Cs2CuVS4 [Fddd, No. 70]
functional: r2SCAN+rVV10
density: 3.69 g/cm³
energy above competing phases: -23 meV/atom
cohesive energy: 4.12 eV/atom

Na5Mn5P4N [C2/m, No. 12], transition: Néel
functional: r2SCAN linear response
mean-field Néel temperature by linear response: 1504 K
Curie-Weiss temperature by linear response: -3155 K
magnon bandwidth by linear response: 185 meV

KCr(SO4)2 [P-3, No. 147]
functional: r2SCAN+U
calculated band gap: 3.46 eV

ordered Na0.5Li2.5Sb [R3m, No. 160]
functional: r²SCAN
magnetic moment: 0.00 μB per atom

zincite (ZnO), at a pressure of 4 GPa
functional: PBEsol
remark: without LO-TO splitting
highest zone-center phonon: 551 cm⁻¹
observed: ZnO (P63mc) at ambient pressure: highest zone-centre phonon = 551.7 cm⁻¹ (single crystal, 10 K, inelastic neutron scattering)

CsMoCl3 [P-6m2, No. 187]
functional: r2SCAN+rVV10
density: 4.22 g/cm³
cohesive energy: 3.62 eV/atom

PCl2F [Pnma, No. 62]
functional: r2SCAN+D4
magnetic moment: 0.00 μB per atom

Ca3La2Ag5 [R-3m, No. 166]
functional: r²SCAN
magnetic moment: 0.00 μB per atom

NaLaCu2Sb2 [P-6m2]
functional: r²SCAN
density: 5.90 g/cm³
cohesive energy: 3.60 eV/atom
states at Fermi level: 0.191 per eV per atom

perovskite KMgF3 [Pm-3m], at 6 GPa
functional: PBEsol
lowest optical phonon at the zone centre (negative if imaginary): 175.2 cm⁻¹
mean lattice thermal conductivity at 300 K: 8.784 W/(m K)
mean lattice thermal conductivity at 300 K with a single isotope of each element: 8.899 W/(m K)
observed: KMgF3 (Pm-3m) at ambient pressure: thermal conductivity = 10 W/(m K) (295 K)

RbI2O5F [Pc, No. 7]
functional: r2SCAN+rVV10
volume: 19.0 Å³ per atom

CsGeF3 [R3m, No. 160]
functional: r²SCAN
magnetic moment: 0.00 μB per atom

Mn2Ir [Pnma, No. 62]
functional: r²SCAN
magnetisation with spins free to turn: 0.00 T
lead of the lowest order, collinear or not, over parallel spins: 369 meV per magnetic atom

α-Ga, shear strain of +5.4% between the [010] and [001] directions
functional: PBEsol
phonon-limited resistivity at 300 K: 13.2 μΩ cm
observed: unstrained Ga (Cmce): resistivity = 15.05 μΩ cm (polycrystal, 293 K)

Pb2SnBr6 [R-3m, No. 166]
functional: HSE06
calculated least direct gap: 3.07 eV

1T-TaSe2
functional: optB86b-vdW
volume: 21.8 Å³ per atom
observed: TaSe2 (P63/mmc): volume = 21.67 Å³/atom (diffraction)

NiBe3 [P6_3/mmc, No. 194]
functional: r²SCAN
formation energy: -0.28 eV per atom

LiSc2NbO6 [R3]
functional: r²SCAN
volume: 11.4 Å³ per atom

MgNi2Sn [Fm-3m]
functional: LDA
elastic constant C44: 93.73 GPa
Poisson's ratio (Hill average): 0.324
longitudinal speed of sound in a polycrystal: 5.248 km/s
transverse speed of sound in a polycrystal: 2.676 km/s
elastic Debye temperature: 374.1 K

Cu3VO4 [C2/c, No. 15]
functional: r²SCAN
density: 5.55 g/cm³
energy above competing phases: 26 meV/atom
cohesive energy: 4.83 eV/atom

full-Heusler Ru2TiSn
functional: HSE06
calculated least direct gap: 0.72 eV

Ni2Au2In3Sn3 [P3m1, No. 156], Ga dopant on a Sn site (site 3 of 3), 11.1% Ga substitution
functional: PBEsol
density of states within about 0.4 eV of the Fermi level: 0.361 states/eV per atom

CuGaSe2 with Be impurities at 10^19 cm⁻³, obtained under growth conditions of T = 880 °C, anion share 0.62 and Cu share 1
functional: r2SCAN
acceptor level: 0.0408 eV
supersaturation: -0.539 eV

BaAg2SiTe4 [I-42m, No. 121]
functional: HSEsol
calculated least direct gap: 0.61 eV
density: 5.96 g/cm³